Simulation summary

[DFT (r2SCAN)] Cs3Ru2OCl10 (I4/mmm, #139): mean-field estimate of the ordering temperature = 928 K, Weiss temperature θW = -812 K
[r2SCAN+U] Zn2Y (BaZnFe6O11): basal-plane hole effective mass = 3.1 m₀
[DFT (r2SCAN)] Rh5Ir2Zn (I4/mmm): second-order elastic constant C11 = 428 GPa, second-order elastic constant C12 = 206 GPa, second-order elastic constant C13 = 196 GPa, second-order elastic constant C33 = 385 GPa, second-order elastic constant C44 = 157 GPa, second-order elastic constant C66 = 180 GPa
[r2SCAN+rVV10] amorphous S-Ge-Sn (35 at.% Ge and 12 at.% Sn, balance S) (remark: a learned potential made the glass): ρ = 3.814 g/cm3, E = 30.174 GPa, mean coordination = 2.873, avg. bond length = 2.407 angstrom, energy of formation ΔEf = -0.250 eV atom⁻¹
[DFT (r2SCAN)] ScZr3Fe2Al6 (R3m), (10-14) surface: E_surf = 1.94 J m-2
[DFT (r2SCAN)] DyNiGe3 (Cmmm, #65): mean Bader atomic volume of dysprosium = 16.6 Å³, mean Bader atomic volume of nickel = 14.0 Å³, mean Bader atomic volume of germanium = 19.4 Å³
[DFT (r2SCAN)] Zr4TaAl3 (I4/mcm, #140): absolute value of the spin moment μS at the Zr site (SOC included) = 0.36 Bohr magnetons
[DFT (r2SCAN)] Ag2CdSiSe2S2(1 0 0) surface (C2, #5) (remark: may be polar): E_surf = 0.94 J m-2
[r2SCAN+rVV10] C2H6NaO3PSe (P21/c): intralayer electron effective mass = 2.6 m₀, electron DOS effective mass = 2.5 m₀, effective DOS Nc (T = 300 K) = 9.7e+19 cm^-3, E_CB2 − E_CB1 = 0.23 eV, effective mass of a hole (m*h) = 7.2 m₀, in-plane hole mass = 4.9 m₀
[r2SCAN+rVV10] amorphous C:H (11 at.% H, ρ = 2.505 g/cm³) (remark: a learned potential made the glass; this method failed its lab check; its conductivities tend to be low): Allen–Feldman thermal conductivity κAF at 300 K = 1.88 W/mK, thermal diffusivity a (T = 300 K) = 0.995 mm²/s
[DFT (r2SCAN)] Bi2ZrF11 (Ibam, #72) (remark: has imaginary modes; without LO-TO splitting): maximum zone-center phonon frequency (no LO-TO splitting) = 574 cm^-1
[r2SCAN+D3(BJ)] Ag2PbSeTe2 (Cmc2_1, #36) (remark: doubtful: it includes the strain energy of another functional's geometry): formation enthalpy = -0.08 eV atom⁻¹
[hybrid DFT (HSE06)] AlTi2O5 (Cmcm, #63): maximum magnitude of the atomic-sphere moment μ(Ti) = 0.33 Bohr magnetons
[r2SCAN+U] SrMnIrO6 (P312, #149), neutral Sr vacancy defect (Vac(Sr)), Sr-rich: total magnetic moment change ΔM = 0.0 Bohr magnetons
[hybrid DFT (HSE06)] bromellite (BeO): calculated minimum direct band gap = 9.57 eV [observed: band gap = 10.6 eV (wurtzite)]
[r2SCAN+rVV10 with HSE06 band edges] PtSe2(0001) on top of SnSb2Te4(0001) (remark: this method failed a lab check: a barrier's change between two metals on one substrate): φBn = 0.13 eV, φBp = 0.09 eV